First-principles data

CaNiCuSi2 (I-4m2), neutral N in an interstitial position (N_{i}), 25-atom cell | MS-B86bl | electronic density of states near the Fermi level (within about 0.4 eV) 0.386 states/eV per atom
LaRhPdSbAs (P4/nmm), neutral Rh monovacancy (V_{Rh}), 30-atom cell | rev-vdW-DF2 | electronic density of states near the Fermi level (within about 0.4 eV) 0.434 states/eV per atom
IrIn2O6 (Pnnm) | TASK | electronic density of states near the Fermi level (within about 0.4 eV) 0.541 states/eV per atom
ZrWN2 (P-6m2), neutral N interstitial, 32-atom cell | r2SCAN+SOC | electronic density of states near the Fermi level (within about 0.4 eV) 0.344 states/eV per atom
C6Cl2Sb2S4 (P2_1/c) | DFT (LDA) | electronic density of states near the Fermi level (within about 0.4 eV) 0.087 states/eV per atom
B19 TiAu martensite | WC | electronic density of states near the Fermi level (within about 0.4 eV) 1.060 states/eV per atom | spin polarization near the Fermi level 7.95 % | largest on-site spin moment 0.432 Bohr magnetons; vs expt.: ordered moment 0.15 μB (orthorhombic Pmma, for Ti, neutron diffraction)
Ti2AlO5 (Cmcm) | SG4 | electronic density of states near the Fermi level (within about 0.4 eV) 0.444 states/eV per atom
InNiSb (F-43m), neutral Sb monovacancy (V_{Sb}), 24-atom cell | SG4 | electronic density of states near the Fermi level (within about 0.4 eV) 0.410 states/eV per atom
NiTaF6 (P4/mmm), P4/mmm order with 33% unlike pairs | DFT-r2SCAN | electronic density of states near the Fermi level (within about 0.4 eV) 0.279 states/eV per atom | spin polarization near the Fermi level 0.98 % | largest on-site spin moment 1.793 Bohr magnetons
Mg4Cd2Y3Ag3 (Imm2) | DFT-r2SCAN | electronic density of states near the Fermi level (within about 0.4 eV) 0.439 states/eV per atom | G_VRH 27.75 GPa | E_VRH 72.16 GPa | mixing energy relative to Mg2YAg and Cd2YAg in the F-43m structure 14.43 meV/atom | ν_VRH 0.300 | longitudinal sound speed in the polycrystalline material 4.086 km/s
MgTaPtAu (P4mm), 1 + 1 superlattice | TPSS | electronic density of states near the Fermi level (within about 0.4 eV) 0.551 states/eV per atom
HfZr2Pd (P4/mmm), neutral Hf interstitial, 32-atom cell | DFT-r2SCAN | electronic density of states near the Fermi level (within about 0.4 eV) 0.927 states/eV per atom
CuInO3 (R3m), Cl substituting for O (site 3 of 3), 1 in 21 | DFT-r2SCAN | electronic density of states near the Fermi level (within about 0.4 eV) 0.402 states/eV per atom
Sc6Zn2HgAl3 (Cmmm) | r2SCAN+SOC | electronic density of states near the Fermi level (within about 0.4 eV) 0.587 states/eV per atom
Zr2TiCrS8 (P-3m1) | r2SCAN+rVV10 | electronic density of states near the Fermi level (within about 0.4 eV) 0.221 states/eV per atom | spin polarization near the Fermi level 55.03 % | largest on-site spin moment 2.894 Bohr magnetons
Hf2Zr3Sb3 (P6_3/mcm), neutral Sb monovacancy (V_{Sb}), 32-atom cell | DFT-PBEsol | electronic density of states near the Fermi level (within about 0.4 eV) 0.791 states/eV per atom
CaCu2O3 (Pmmn), -0.5% biaxial strain in the (001) plane | DFT (LDA) | electronic density of states near the Fermi level (within about 0.4 eV) 0.278 states/eV per atom
Sr2Zn3Ga4Ge (P-4m2) | DFT-r2SCAN | electronic density of states near the Fermi level (within about 0.4 eV) 0.307 states/eV per atom
Zr6FeSe2 (P-62m) | DFT-HSE06 | electronic density of states near the Fermi level (within about 0.4 eV) 0.476 states/eV per atom
TaSiC2 (P1) | DFT-r2SCAN | electronic density of states near the Fermi level (within about 0.4 eV) 0.309 states/eV per atom
In5Se6 (C2/m), Ga incorporated on the In sublattice (Ga_{In}) (site 2 of 3), 1 in 15 | TM | electronic density of states near the Fermi level (within about 0.4 eV) 0.249 states/eV per atom
D019 Ni3In, Si incorporated on the Ni sublattice (Si_{Ni}), 1 in 18 | r2SCAN+rVV10 | electronic density of states near the Fermi level (within about 0.4 eV) 0.865 states/eV per atom | largest on-site spin moment 0.000 Bohr magnetons
La8Sb3As2S3 (C2/m), +1% uniaxial strain along [001] | TM | electronic density of states near the Fermi level (within about 0.4 eV) 0.381 states/eV per atom
Ti4Mo4C3N5 (P3m1), W incorporated on the Mo sublattice (W_{Mo}) (site 2 of 4), 8.33% W | DFT-PBEsol | electronic density of states near the Fermi level (within about 0.4 eV) 0.495 states/eV per atom
EuBi2O4Br (P4/mmm), neutral Bi monovacancy (V_{Bi}), 32-atom cell | DFT-PBEsol | electronic density of states near the Fermi level (within about 0.4 eV) 0.662 states/eV per atom | spin polarization near the Fermi level 85.55 % | net spin magnetisation per cell 21.01 Bohr magnetons | largest on-site spin moment 5.885 Bohr magnetons
Ti3Ru2Cu (I4/mmm), I4/mmm order with 67% unlike pairs | DFT-PBEsol | electronic density of states near the Fermi level (within about 0.4 eV) 0.695 states/eV per atom | energy difference ΔE with respect to the P4/mmm ordered configuration 19.13 meV/atom
CaCo2SiGe (I4mm), In incorporated on the Ge sublattice (In_{Ge}), 20% In | DFT-r2SCAN | electronic density of states near the Fermi level (within about 0.4 eV) 0.451 states/eV per atom
Sc5Sb4Bi (Immm), neutral Sc monovacancy (V_{Sc}) (site 2 of 3), 30-atom cell | DFT-HSE06 | electronic density of states near the Fermi level (within about 0.4 eV) 0.239 states/eV per atom
ordered Hf0.75Ti0.25Ir3 (P4/mmm), neutral Hf monovacancy (V_{Hf}) (site 1 of 2), 32-atom cell | DFT-PBEsol | electronic density of states near the Fermi level (within about 0.4 eV) 0.815 states/eV per atom
ZrMg5 (P2/m) | DFT-r2SCAN | electronic density of states near the Fermi level (within about 0.4 eV) 0.617 states/eV per atom | frequency of the highest optical mode at Γ in the computed cell 278.3 cm⁻¹
CuAl2O4 (I4_1/amd) | DFT-r2SCAN | electronic density of states near the Fermi level (within about 0.4 eV) 0.386 states/eV per atom | spin polarization near the Fermi level -97.53 % | largest on-site spin moment 0.673 Bohr magnetons
HfPdSb (Pnma) | DFT (LDA) | electronic density of states near the Fermi level (within about 0.4 eV) 0.441 states/eV per atom